compound & space group & system & theory & remark & result & experimental value \\
\hline
LiY$_2$CuTe$_4$ & Pmc2$_1$ & - & DFT-r2SCAN & - & theoretical density 5.31 g/cm³; energy above the lowest-energy combination of other phases 47 meV per atom; atomisation energy per atom 4.11 eV per atom & - \\
shandite-type Ni$_3$Sn$_2$S$_2$ & R$\bar{3}$m & - & DFT-PBEsol & - & room-temperature resistivity 42.7 μΩ cm & resistivity 40 μΩ cm (polycrystal, 98% dense, 300 K, Linseis LSR3-800) \\
orthorhombic strontium cerium oxide & - & - & DFT-PBE & - & theoretical density 5.64 g/cm³; energy above the lowest-energy combination of other phases 10 meV per atom; atomisation energy per atom 6.24 eV per atom & density 5.854 g/cm³ (perovskite, from unit-cell volume) \\
MnCo$_2$ & P$\bar{3}$m1 & - & DFT-r2SCAN & - & calculated electronic band gap 0.00 eV & - \\
FrCsTe & P$\bar{6}$2m & - & r2SCAN+rVV10 & - & theoretical density 5.05 g/cm³; energy above the lowest-energy combination of other phases 29 meV per atom & - \\
BeZnS2 & P3m1 & -3% biaxial strain in the (0001) plane & DFT-PBEsol & - & atomic volume 15.9 Å³/atom & - \\
KPdTlAs$_2$ & Cmcm & - & r2SCAN+rVV10 & - & net magnetization 0.00 μB/atom & - \\
MgPt$_2$Bi$_2$ & I4/mmm & - & DFT-r2SCAN & - & G 16 GPa; elastic modulus (E) 45 GPa & - \\
LiLuSn & P63mc & - & DFT-r2SCAN & - & bulk modulus B 60 GPa & - \\
TaRuGe & P4/nmm & - & DFT-r2SCAN & - & calculated electronic band gap 0.00 eV & - \\
ordered MoAs$_{0.5}$Sb$_{0.5}$ & P$\bar{6}$m2 & - & PET-OMAD-S (machine-learned potential) & without LO-TO splitting & highest-frequency Γ mode without LO–TO splitting 284 1/cm & - \\
Sc$_2$UHfN$_4$ & I4/mmm & - & DFT-r2SCAN & - & theoretical density 9.51 g/cm³; atomisation energy per atom 6.80 eV per atom; DOS at the Fermi level 0.44 per eV per atom & - \\